The element tin has an electron affinity of 107 kJ/mol. The electron affinity of the dysprosium atom is 1.5 kJ/mol. The electron affinity of ruthenium is 101 kJ/mol. The element strontium has an electron affinity of 5.0 kJ/mol.